Computed values

| Formula | Space group | System | Functional | Calculated energy gap [eV] | measured |
|---|---|---|---|---|---|
| dilithium oxide (Li2O) | Fm-3m | (110) facet, slab thickness = 8.1 Å | vdW-DF3-opt1 | 3.42 | bulk Li2O (Fm-3m): band gap = 8.0 eV |